Computed values

PbGeP$_{2}$O$_{8}$ (space group C2/c, no. 15), holes / r2SCAN + SOC / highest power factor normalised by the relaxation time at 300 K: 6.1 ×10¹⁰ W/(m K² s) / highest power factor normalised by the relaxation time at 600 K: 11 ×10¹⁰ W/(m K² s) / highest power factor normalised by the relaxation time at 900 K: 14 ×10¹⁰ W/(m K² s)
Fe$_{2}$Zr$_{4}$N (space group Fd$\bar{3}$m, no. 227) / r²SCAN / Zr phonon band center: 173 cm^-1 / Fe phonon band center: 162 cm^-1 / N phonon band center: 462 cm^-1
SnBa$_{2}$Ge$_{3}$ (space group Fmmm, no. 69) / r²SCAN / unscreened free-electron (Drude) plasma energy: 3.80 eV / minimum principal-axis bare plasma energy ħω_p,min: 2.66 eV / lowest-energy plasmon: 11.02 eV / total solar absorptance of an opaque surface: 51 % / visible light transmittance of a 10 nm film: 41 % / spectral width of the hyperbolic regime: 0.00 eV
CuNiBa (space group P$\bar{6}$m2, no. 187), on the lattice of BaNiZn / r2SCAN+rVV10 / total magnetic moment per atom: 0.00 μ_B/atom
Ti$_{3}$Bi$_{2}$Lu$_{2}$O$_{12}$ (space group P2$_{1}$/c, no. 14), temperature: 300 / r2SCAN+U / r2SCAN+U BTE 4ph share of heat-carrying phonon scattering at T = 300 K: 12.0 % / Λ$_{50}$ (r2SCAN+U phonon BTE, 300 K): 9.3 nm
ScFeSi (space group Pnma) / r²SCAN / volume: 15.4 A^3/atom
LuMnSi (space group Pnma) / r²SCAN / D(E$_{F}$): 0.69 per eV per atom
Cr$_{3}$Hf$_{2}$Si (space group P6$_{3}$/mmc, no. 194) / r²SCAN / interband contribution to ε$_{2}$ at 3 eV: 18 / interband contribution to ε$_{2}$ at 5 eV: 8.7
NaSnP (space group P63mc) / r2SCAN + SOC / valence-band spin-splitting energy: 16 meV / spin-splitting energy ΔE (CB): 43 meV
Ti$_{2}$HgTe$_{4}$ (space group Fd$\bar{3}$m, no. 227) / r²SCAN / calculated VBM–CBM gap: 0.00 eV
LuSF (space group P4/nmm, no. 129) / vdW-DF-cx / volume: 15.1 A^3/atom; vs expt.: LuSF (R-3m): volume = 18.72 Å³/atom (diffraction)
hcp Dy (space group P63/mmc) / rev-vdW-DF2 / isotropic shear modulus: 25.5 GPa / Young's modulus of a randomly oriented polycrystal: 63.7 GPa / Poisson's ratio of a randomly oriented polycrystal: 0.250 / second-order elastic constant C$_{11}$: 73.4 GPa / second-order elastic constant C$_{12}$: 22.0 GPa / second-order elastic constant C$_{13}$: 26.3 GPa; vs expt.: shear modulus = 24.7 GPa (α, hexagonal), Young's modulus = 61.4 GPa (hcp, 298 K), Poisson's ratio = 0.24 (298 K), C11 = 74.66 GPa (α, hcp, single crystal, 298 K, adiabatic), C12 = 26.16 GPa (α, hcp, single crystal, 298 K, adiabatic), C13 = 22.33 GPa (hexagonal, single crystal, 298 K)
CaGe$_{2}$Si$_{2}$ (space group P6$_{3}$/mmc, no. 194) / PBEsol / formation enthalpy: -0.15 eV atom⁻¹
ZrPd2Zn3 (space group P6/mmm) / r²SCAN / elastic shear modulus: 55.4 GPa / elastic modulus (E): 147 GPa / lateral contraction ratio ν: 0.33 / theoretical density: 8.73 g/cm^3 / bulk modulus under hydrostatic loading: 144 GPa / universal anisotropy index A^U: 0.11
TiSi$_{2}$O$_{6}$ (space group Pbca, no. 61) / r²SCAN / volume: 14.1 A^3/atom
C$_{26}$H$_{20}$O$_{4}$ (space group P$\bar{1}$, no. 2) / r2SCAN+rVV10 / electron occupation of the 2p subshell per carbon atom: 2.8 / carbon 2p band centre (filled states only, valence band top at zero): -4.56 eV / electron occupation of the 1s subshell per hydrogen atom: 0.7 / hydrogen 1s band centre (filled states only, valence band top at zero): -5.60 eV / electron occupation of the 2p subshell per oxygen atom: 4.3 / oxygen 2p band centre (filled states only, valence band top at zero): -5.25 eV
high-temperature clinopyroxene CrLiSi$_{2}$O$_{6}$ / HSE06 / calculated minimum vertical gap between the valence and conduction bands: 5.31 eV
ZnSiAsP (space group Cc, no. 9), temperature: 300 / r²SCAN / maximum directional lattice thermal conductivity at 300 K from the Boltzmann transport equation with r2SCAN: 23.93 W/m·K / average lattice thermal conductivity κ$_{L}$ at 300 K without isotope scattering (Boltzmann transport equation, r2SCAN): 23.24 W/m·K / four-phonon contribution to the total scattering rate of heat-carrying phonons at 300 K (r2SCAN): 6.07 % / phonon mean-free-path at a normalised accumulated thermal conductivity of 0.5 at 300 K (Peierls–Boltzmann equation, r²SCAN): 377.2 nm / lattice thermal conductivity κ$_{a}$ at 300 K from r2SCAN BTE calculations: 22.78 W/m·K / κ$_{ph}$(300 K) parallel to b from the Peierls–Boltzmann equation at the r²SCAN level: 21.08 W/m·K
TaMoN(001) (P4/nmm)/Ti$_{5}$Si$_{4}$(001) (P4$_{1}$2$_{1}$2) junction / r2SCAN+rVV10 / work of separation per unit area: 2.44 J m-2 / shortest nearest-neighbor distance across the interface: 2.00 angstrom / contact potential difference: -0.98 eV
Lu$_{2}$SrK$_{7}$B$_{15}$O$_{30}$ (space group R32, no. 155) / r²SCAN / band gap pressure coefficient: 12.3 meV/GPa / calculated dE_g/d ln V: -0.65 eV / calculated volume deformation potential of the minimum direct band gap: -0.57 eV / bulk modulus under hydrostatic loading: 52.7 GPa
B1 magnesium selenide / evGW@r2SCAN / calculated minimum direct energy gap: 4.505 eV; vs expt.: MgSe (zincblende, F-43m): band gap = 4.0 eV
Sc2(SeO3)2(SeO4) (space group P21/c), at 300 K / r²SCAN / lattice thermal conductivity κ$_{L}$: 0.93 W/m·K / isotopically pure lattice thermal conductivity: 0.93 W/m·K / phonon thermal diffusivity D$_{ph}$: 0.45 mm²/s / volumetric specific heat at constant volume: 2.07 MJ/(m³ K)
VAlLa$_{3}$S$_{7}$ (space group P6$_{3}$, no. 173) / r²SCAN / spacing between the uppermost valence band and the next one of like spin: 0.19 eV
Li$_{5}$GaO$_{4}$ (pentalithium gallate) (space group Pbca, no. 61) / r²SCAN / volume: 9.4 A^3/atom; vs expt.: volume = 9.60 Å³/atom (diffraction)
AlIn$_{3}$Ag$_{6}$ (space group P2$_{1}$/m, no. 11) / r²SCAN / formation enthalpy: 0.00 eV atom⁻¹
In$_{2}$Nb$_{2}$N (space group P6$_{3}$/mmc, no. 194), spin-orbit: if heavy / linear response in r2SCAN / λ$_{e}$-ph: 0.90
CrO(OH) (space group R3m) / r2SCAN+U+rVV10 / average net Bader charge per Cr atom: 1.87 e / average net Bader charge per O atom: -1.27 e / average net Bader charge per H atom: 0.66 e
Cu$_{3}$Ba$_{2}$O$_{4}$Br$_{2}$ (space group I4/mmm, no. 139) / r²SCAN / elastic shear modulus: 24.8 GPa / elastic modulus (E): 64.9 GPa / lateral contraction ratio ν: 0.31 / theoretical density: 5.03 g/cm^3 / bulk modulus under hydrostatic loading: 41.2 GPa / universal anisotropy index A^U: 2.5
InLi$_{5}$O$_{4}$ (space group P2/m, no. 10) / r2SCAN shifted to the HSE06 gap / refractive index (589 nm, 18° from c): 1.77 / refractive index at 589 nm for light polarized along b: 1.78 / 589 nm refractive index along an indicatrix axis inclined at 21° to a: 1.80
YSrSe$_{2}$F (space group P4/nmm, no. 129) / r2SCAN shifted to the HSE06 gap / ordinary index n$_{o}$ at 589 nm (E ⊥ c): 2.38 / refractive index along the c axis at 589 nm: 2.54
EuMnI4 (space group P2/m) / r2SCAN+U+rVV10 / calculated VBM–CBM gap: 0.72 eV
PtSTe/ZrS$_{2}$ heterobilayer / r2SCAN+rVV10 with HSE06 band edges (remark: unreliable, as it has next to no gap; this method failed a lab check: barrier for holes) / valence band offset ΔE$_{v}$ (positive if lower in PtSTe): -1.725 eV